Computed values

ScY₅N₆ (space group C2/m) by DFT (r2SCAN) → energy above the convex hull 35 meV atom⁻¹, cohesive energy 6.41 eV atom⁻¹, mass density 5.62 g/cm^3
Au2(SeO3)2(SeO4) (space group Cmc21) by r2SCAN+rVV10 → energy above the convex hull 8 meV atom⁻¹, cohesive energy 3.48 eV atom⁻¹, mass density 6.03 g/cm^3, energy of formation including the spin-orbit interaction -0.539 eV atom⁻¹
C₂₄H₂₀Br₂N₂O₄ (space group P1̄) by r2SCAN+rVV10 → energy above the convex hull 338 meV atom⁻¹, cohesive energy 4.99 eV atom⁻¹, mass density 1.79 g/cm^3
MgCuO₂ (space group I4₁/amd) by r2SCAN+U → energy above the convex hull 49 meV atom⁻¹, mass density 5.23 g/cm^3
InMnTlF₆ (space group P3̄1c) by r2SCAN+U → energy above the convex hull 36 meV atom⁻¹, mass density 4.97 g/cm^3, energy of formation including the spin-orbit interaction -2.639 eV atom⁻¹
SnK₈Sb₄ (space group Fd3̄m) by r2SCAN+rVV10 → energy above the convex hull 0.0 meV atom⁻¹, cohesive energy 2.28 eV atom⁻¹, mass density 2.86 g/cm^3, energy of formation including the spin-orbit interaction -0.586 eV atom⁻¹
Ti₃Ba₄O₁₀ (space group Fmm2) by DFT (r2SCAN) → energy above the convex hull 3 meV atom⁻¹, cohesive energy 6.33 eV atom⁻¹, mass density 5.95 g/cm^3
elpasolite ULiCs₂Cl₆ by r2SCAN+U → energy above the convex hull 0.0 meV atom⁻¹, mass density 3.93 g/cm^3
PuRbGe₂Br₈ (space group P1̄) by r2SCAN+rVV10 → energy above the convex hull 77 meV atom⁻¹, cohesive energy 3.25 eV atom⁻¹, mass density 4.38 g/cm^3, energy of formation including the spin-orbit interaction -1.195 eV atom⁻¹
MnLuCsSe₃ (space group Cmcm) by r2SCAN+rVV10 → energy above the convex hull 0.0 meV atom⁻¹, cohesive energy 4.48 eV atom⁻¹, mass density 5.68 g/cm^3
Cs₃N₄H₁₅ (space group I4̄3d) by DFT (r2SCAN) → energy above the convex hull 0.0 meV atom⁻¹, cohesive energy 2.90 eV atom⁻¹, mass density 2.78 g/cm^3
Be₃MgRbF₉ (space group P6̄c2) by DFT (r2SCAN) → energy above the convex hull 0.0 meV atom⁻¹, cohesive energy 5.11 eV atom⁻¹, mass density 2.79 g/cm^3
LiTlPb2I6 (space group R3) by r2SCAN+rVV10 → energy above the convex hull 49 meV atom⁻¹, cohesive energy 2.70 eV atom⁻¹, mass density 5.66 g/cm^3, energy of formation including the spin-orbit interaction -0.741 eV atom⁻¹
PdBa₄N (space group C2/m) by r2SCAN+rVV10 → energy above the convex hull 58 meV atom⁻¹, cohesive energy 3.49 eV atom⁻¹, mass density 4.65 g/cm^3
LiAcSnSe3 (space group P21/m) by r2SCAN+rVV10 → energy above the convex hull 74 meV atom⁻¹, cohesive energy 4.27 eV atom⁻¹, mass density 5.83 g/cm^3, energy of formation including the spin-orbit interaction -1.427 eV atom⁻¹
C₂₄H₄₆Cl₂P₂Pd (space group P1̄) by r2SCAN+rVV10 → energy above the convex hull 54 meV atom⁻¹, cohesive energy 4.29 eV atom⁻¹, mass density 1.53 g/cm^3
1T-HfS2 (space group P-3m1) by r2SCAN+rVV10 → energy above the convex hull 0.0 meV atom⁻¹, cohesive energy 6.09 eV atom⁻¹, mass density 6.00 g/cm^3, energy of formation including the spin-orbit interaction -1.803 eV atom⁻¹ [experiment: density 6.03 g/cm³]
fluorite-type SrCl₂ (space group Fm3̄m) by r2SCAN+rVV10 → energy above the convex hull 9 meV atom⁻¹, cohesive energy 4.45 eV atom⁻¹, mass density 3.14 g/cm^3 [experiment: cohesive energy 295.9 kcal/mol, or 4.277 eV per atom, density 3.052 g/cm³ (fluorite, 300 K, X-ray)]
ReSbOF₉ (space group P2₁/c) by r2SCAN+rVV10 → energy above the convex hull 6 meV atom⁻¹, cohesive energy 4.17 eV atom⁻¹, mass density 5.17 g/cm^3, energy of formation including the spin-orbit interaction -2.354 eV atom⁻¹
AlInBa₂O₅ (space group P6₃/mmc) by DFT (r2SCAN) → energy above the convex hull 18 meV atom⁻¹, cohesive energy 5.48 eV atom⁻¹, mass density 5.61 g/cm^3
AuCu₂CsS₂ (space group C2/m) by r2SCAN+rVV10 → energy above the convex hull 29 meV atom⁻¹, cohesive energy 3.74 eV atom⁻¹, mass density 5.41 g/cm^3, energy of formation including the spin-orbit interaction -0.572 eV atom⁻¹
SnLi₂Cs₂I₆ (space group C2/m) by r2SCAN+rVV10 → energy above the convex hull 75 meV atom⁻¹, cohesive energy 2.78 eV atom⁻¹, mass density 3.97 g/cm^3, energy of formation including the spin-orbit interaction -1.219 eV atom⁻¹
Rb₃PO₄ (space group Pnma) by DFT (r2SCAN) → energy above the convex hull 0.0 meV atom⁻¹, cohesive energy 4.48 eV atom⁻¹, mass density 3.83 g/cm^3
γ-PbCsI₃ (space group Pnma) by r2SCAN+rVV10 → energy above the convex hull 26 meV atom⁻¹, cohesive energy 2.82 eV atom⁻¹, mass density 5.13 g/cm^3, energy of formation including the spin-orbit interaction -1.113 eV atom⁻¹ [experiment: formation enthalpy -538.9 kJ/mol (solution calorimetry in DMSO)]
NpK₂Rb₃S₆ (space group C2/m) by r2SCAN+rVV10 → energy above the convex hull 123 meV atom⁻¹, cohesive energy 3.62 eV atom⁻¹, mass density 3.51 g/cm^3, energy of formation including the spin-orbit interaction -1.336 eV atom⁻¹
SnSbAsSe (space group R3m) by r2SCAN+rVV10 → energy above the convex hull 124 meV atom⁻¹, cohesive energy 3.13 eV atom⁻¹, mass density 4.62 g/cm^3, energy of formation including the spin-orbit interaction -0.116 eV atom⁻¹
Mn₃Ca₅Cl₁₆ (space group Cm) by r2SCAN+U+rVV10 → energy above the convex hull 30 meV atom⁻¹, mass density 2.45 g/cm^3
EuKSiS₄ (space group P2₁) by DFT (r2SCAN) → energy above the convex hull 0.0 meV atom⁻¹, cohesive energy 4.27 eV atom⁻¹, mass density 3.19 g/cm^3 [experiment: EuKSiS4 (monoclinic): density 3.345 g/cm³ (170 K, calculated from X-ray cell, X-ray diffraction)]
Sr2AuAs (space group Fm-3m) by r2SCAN+rVV10 → energy above the convex hull 37 meV atom⁻¹, cohesive energy 3.79 eV atom⁻¹, mass density 6.87 g/cm^3, energy of formation including the spin-orbit interaction -1.083 eV atom⁻¹
VLi₅O₄F (space group Cc) by r2SCAN+U → energy above the convex hull 57 meV atom⁻¹, mass density 2.60 g/cm^3
TiPO₄F (space group C2/c) by DFT (r2SCAN) → energy above the convex hull 0.0 meV atom⁻¹, cohesive energy 5.85 eV atom⁻¹, mass density 3.21 g/cm^3
Mg₅CaCl₁₂ (space group C2/m) by r2SCAN+rVV10 → energy above the convex hull 17 meV atom⁻¹, cohesive energy 3.81 eV atom⁻¹, mass density 2.36 g/cm^3